Computed values

In experiments on BN (hexagonal (layered), P63/mmc), the smallest direct gap is 6.42 eV (film, 300 K, photocurrent excitation spectroscopy). We ran HSE03 on BN [P-6m2] (-4.5% biaxial strain in the (0001) plane, other dimensions held) and found that its calculated smallest direct gap is 5.965 eV.